First-principles data

| formula | symmetry | case | functional | remark | result | experiment |
|---|---|---|---|---|---|---|
| Cr2B | Fddd | +2.4% biaxial strain in the (001) plane | HSEsol | - | calculated band gap 0.00 eV | unstrained Cr2B (Fddd): band gap 0 eV (a metal, no gap) |
| GaAuNp | P6₃/mmc, No. 194 | - | DFT-r2SCAN | - | volume 21.8 Å³/atom | - |
| Ba4SrO5 | I4/m | interstitial H | DFT-HSE06 | - | transition level above valence band (+1/-1) 2.79 eV; transition level below conduction band (+1/-1) 0.70 eV | - |
| Sb₂O₅ | Pbam, No. 55 | - | DFT-r2SCAN | - | mean Bader charge (Sb) 3.20 e; mean Bader charge (O) -1.28 e | - |
| C₁₁H₁₃ClF₃N₃O₄S₃ | Cc, No. 9 | - | r2SCAN+rVV10 | - | energy above hull 298 meV/atom; cohesive energy 4.49 eV/atom; density 1.78 g/cm³ | - |
| PbZr₂KO₆ | C2/c, No. 15 | - | DFT-r2SCAN | - | calculated band gap 0.00 eV | - |
| Hf3Zr2C5 | I4/mmm | - | r2SCAN+SOC | doubtful: it includes the strain energy of another functional's geometry | formation energy -1.11 eV/atom | - |
| TiW | Pm-3m | - | TM | - | reflectance at 589 nm 43.75 %; refractive index at 589 nm 2.801; extinction coefficient at 589 nm 2.339; refractive index at 193 nm 0.941; extinction coefficient at 193 nm 2.688 | - |
| B1 CaSe | - | - | DFT (LDA) | - | bulk modulus 57 GPa | bulk modulus 51 GPa |
| Y2Ni2In3 | C2/m | - | DFT-r2SCAN | - | reflectance (450 nm) 48 %; reflectance (550 nm) 54 %; reflectance (633 nm) 54 %; reflectance (650 nm) 53 % | - |
| Ru₂CuCsO₈ | R3̄, No. 148 | - | r2SCAN+U | - | quadrupole coupling size (Cu) 2.59 MHz; highest NQR line (Cu) 1.29 MHz; field gradient Vzz (Ru) 5.16 ×10²¹ V/m²; field gradient's asymmetry (Ru) 0.00; quadrupole coupling size (Ru) 57.4 MHz; highest NQR line (Ru) 17.2 MHz | - |
| SnAg₃Ba₄ | Pmm2, No. 25 | - | DFT-r2SCAN | - | nearest neighbours (Ag–Ag) 2.90 Å; nearest neighbours (Ag–Sn) 2.94 Å; nearest neighbours (Ba–Ag) 3.46 Å; nearest neighbours (Ba–Sn) 3.52 Å | - |
| NiCa₃Sr | Pm3̄m, No. 221 | - | DFT-r2SCAN | - | reflectance (450 nm) 60 %; reflectance (550 nm) 53 %; reflectance (633 nm) 61 %; reflectance (650 nm) 61 % | - |
| In₂Se₃ | P3̄m1, No. 164 | - | r2SCAN+rVV10 | - | volume 25.9 Å³/atom | In2Se3 (R-3m): volume 27.85 Å³/atom (diffraction) |
| scheelite-type NaTcO4 | I41/a | electrons | r2SCAN+SOC | - | highest power factor over relaxation time (300 K) 6.7 ×10¹⁰ W/(m K² s); highest power factor over relaxation time (600 K) 14 ×10¹⁰ W/(m K² s); highest power factor over relaxation time (900 K) 18 ×10¹⁰ W/(m K² s) | - |
| CuIr₃Y₂P₄ | P4̄m2, No. 115 | - | DFT-r2SCAN | - | colour CIELAB (L*) 67; colour CIELAB (a*) 5; colour CIELAB (b*) -2; colour CIELAB (C*) 5 | - |
| C15 Fe₂Zr | - | - | DFT-PBEsol | - | formation energy -0.29 eV/atom | formation enthalpy -75 kJ/mol, or -0.26 eV/atom |
| AuPtW(100) | P4/nmm, No. 129 | slab thickness = 4.2 Å | HSEsol | - | work function 4.91 eV | - |
| ZnFe₂Mn | P4/mmm, No. 123 | - | DFT-r2SCAN | - | states at the Fermi level per eV per atom of its element (Mn 3d) 0.36; states at the Fermi level per eV per atom of its element (Fe 3d) 0.82; states at the Fermi level per eV per atom of its element (Zn 3d) 0.012 | - |
| ordered Zr₀.₅Ti₀.₅Mn₂ | P6₃mc, No. 186 | - | DFT-r2SCAN | - | formation energy -0.14 eV/atom | - |
| 1L-SnSe₂ supported on Sc(0001) | - | - | r2SCAN+rVV10 | the sheet didn't stay whole | unrelaxed work of separation 6.77 J/m²; spacing 1.77 Å; work function of the contact 3.69 eV; change of vacuum level on adding the sheet 1.98 eV | - |
| NiTaB₂ | Pnma, No. 62 | - | HSE06+SOC | - | undoped conductivity over relaxation time (c, 300 K) 100 ×10¹⁸ per Ω m s; undoped conductivity over relaxation time (c, 600 K) 100 ×10¹⁸ per Ω m s; undoped conductivity over relaxation time (c, 900 K) 110 ×10¹⁸ per Ω m s | - |
| RhV₃Hf₂ | R3̄m, No. 166 | +1% isotropic strain within the (0001) plane | r2SCAN+SOC | - | volume 16.2 Å³/atom | - |
| TiW7 | Im-3m | - | DFT-r2SCAN | - | net magnetic moment 0.00 μB/atom | - |
| WMo3Se4S4 | P3m1 | - | r2SCAN+rVV10 | - | hole mass (in the ab plane) 0.68 m_e; hole mass (along c) 4.2 m_e | - |
| TiMgCu₂S₄ | I4̄2m, No. 121 | - | DFT-r2SCAN | - | elastic constant (C11) 99.4 GPa; elastic constant (C12) 71.5 GPa; elastic constant (C13) 66.0 GPa; elastic constant (C33) 93.5 GPa; elastic constant (C44) 26.0 GPa; elastic constant (C66) 33.3 GPa | - |
| Gd2Co17 | R-3m | - | DFT-r2SCAN | - | resistivity times mean free path along worst axis 17.0 ×10⁻¹⁶ Ω m²; spin polarisation of current 78 % | - |
| HgYCsF₆ | P312, No. 149 | +2% strain along [0001], no Poisson relaxation | HSE06+BSE | - | binding energy of the lowest direct exciton 2.314 eV; energy of the lowest bright exciton 3.783 eV; refractive index at 589 nm with excitons 1.539 | - |
| MnCo2Pd | P4mm | at 9 GPa | DFT-PBEsol | - | lowest optical phonon at the zone centre (negative if imaginary) 133.1 cm⁻¹ | - |
| WPt | P4/nmm | - | DFT-PBEsol | - | phonon-limited resistivity at 300 K 10.8 μΩ cm | - |
| C | I4/mmm | - | vdW-DF3-opt2 | - | calculated band gap 0.00 eV | C (phase not stated): band gap 5.48 eV (extrapolated to 0 K) |
| Cu₂Bi₂SrO₄Te₂ | I4/mmm, No. 139 | - | r2SCAN+rVV10 | - | reflectance (450 nm) 20 %; reflectance (550 nm) 13 %; reflectance (633 nm) 9 %; reflectance (650 nm) 8 % | - |